Simulation summary

| formula | symmetry | theory | vibrational entropy (50 K) [J/(mol K)] | vibrational entropy (100 K) [J/(mol K)] | vibrational entropy (200 K) [J/(mol K)] | vibrational entropy (298 K) [J/(mol K)] | vibrational entropy (600 K) [J/(mol K)] | vibrational entropy (1000 K) [J/(mol K)] | observed |
|---|---|---|---|---|---|---|---|---|---|
| In3AlSb4 (indium aluminum antimonide) | I-42m | r2SCAN+rVV10 | 60.0 | 138.4 | 252.0 | 326.4 | 462.4 | 563.2 | - |
| double perovskite strontium yttrium niobate (Sr2YNbO6) | - | r2SCAN | 17 | 63 | 157 | 232 | 388 | 511 | - |
| Y4N2SeS2 | C2/m | r2SCAN | 18.0 | 70.2 | 169.2 | 243.0 | 388.8 | 500.4 | - |
| Cs2NaAu3(CN)6 | P63/mmc | r2SCAN | 135 | 263 | 450 | 583 | 846 | 1053 | - |
| Mg2Te3 (magnesium telluride) | C2/c | r2SCAN+rVV10 | 35.5 | 85.0 | 157.0 | 203.5 | 289.0 | 352.0 | - |
| Sr2Ge | Fm-3m | r2SCAN | 21.3 | 57.0 | 103.8 | 132.6 | 184.5 | 222.6 | - |
| Co4MnSe8 (cobalt manganese selenide) | F-43m | r2SCAN | 36 | 129 | 296 | 413 | 632 | 796 | - |
| CuNbTe2 (copper niobium telluride) | P21/m | r2SCAN | 17.6 | 55.2 | 112.0 | 149.6 | 217.6 | 268.4 | - |
| TaIr7 intermetallic | Fm-3m | r2SCAN | 23.2 | 95.2 | 209.6 | 284.8 | 421.6 | 522.4 | - |
| In2TeSe4 | I4/m | r2SCAN+rVV10 | 51.8 | 123.9 | 226.8 | 292.6 | 412.3 | 500.5 | - |
| Na2Co(HPO3)2 | P212121 | r2SCAN+U | 17 | 65 | 160 | 235 | 402 | 546 | - |
| Ga2Te2S | Cc | r2SCAN+rVV10 | 33.0 | 78.0 | 145.5 | 190.5 | 275.0 | 338.0 | - |
| K2HI | Pnma | r2SCAN+rVV10 | 31.6 | 71.2 | 120.8 | 153.6 | 217.2 | 266.8 | - |
| olivine-type lithium tetrabromozincate (Li2ZnBr4) | - | r2SCAN | 48.3 | 118.3 | 218.4 | 283.5 | 403.2 | 491.4 | - |
| Sr4CoNbO8 (strontium cobalt niobium oxide) | Cmmm | r2SCAN+U | 18 | 77 | 202 | 305 | 521 | 692 | - |
| Mg2PdF8 | C2/m | r2SCAN | 13 | 53 | 145 | 226 | 395 | 530 | - |
| YScSe3 | Pnma | r2SCAN | 22.5 | 67.0 | 137.0 | 183.5 | 268.0 | 331.5 | - |
| RbCo2Se3 | Cmcm | r2SCAN | 48.6 | 108.0 | 192.0 | 247.8 | 349.2 | 425.4 | - |
| Th3Bi4 intermetallic | I-43d | r2SCAN+rVV10 | 66.5 | 158.9 | 271.6 | 339.5 | 460.6 | 549.5 | - |
| SrY2O4 | Pnma | r2SCAN | 9.1 | 38.5 | 104.3 | 158.2 | 268.8 | 354.9 | - |
| YAuIn intermetallic | P-62m | r2SCAN | 20.4 | 54.9 | 101.1 | 129.9 | 181.5 | 219.3 | - |
| Sm3Sb5O12 | I-43m | r2SCAN | 46 | 146 | 334 | 484 | 794 | 1038 | - |
| triclinic zinc molybdenum oxide (ZnMoO4) | - | r2SCAN | 12.6 | 40.2 | 93.0 | 134.4 | 222.6 | 294.6 | standard entropy = 133.72 J/(mol K) |
| Y3VO6 (yttrium vanadium oxide) | R-3 | r2SCAN+U | 9 | 40 | 121 | 193 | 347 | 470 | - |
| wurtzite GaAs | P63mc | r2SCAN | 6.8 | 21.2 | 46.6 | 64.4 | 98.0 | 123.2 | GaAs (F-43m): standard entropy = 64.2 J/(mol K) (298.15 K, evaluated compilation) |
| TiSn6F16 (titanium tin fluoride) | C2/c | r2SCAN+rVV10 | 113 | 276 | 543 | 734 | 1109 | 1396 | - |
| Sr2Ca2P2O | I4/mmm | r2SCAN | 19.6 | 68.6 | 154.7 | 216.3 | 332.5 | 420.0 | - |
| NiCrF6 | R-3 | r2SCAN+U | 9.6 | 40.0 | 109.6 | 168.0 | 291.2 | 389.6 | - |
| PdCrSbO6 | P42nm | r2SCAN+U | 4.5 | 26.1 | 84.6 | 141.3 | 270.0 | 378.0 | - |
| Ag2Cr2O7 | C2/m | r2SCAN | 47 | 113 | 218 | 295 | 456 | 588 | - |
| CuAsOSe | P21 | r2SCAN | 22.4 | 54.8 | 102.8 | 136.4 | 201.6 | 251.2 | - |
| CrAu4 intermetallic | I4/m | r2SCAN | 40.5 | 99.5 | 177.0 | 225.0 | 311.0 | 374.5 | - |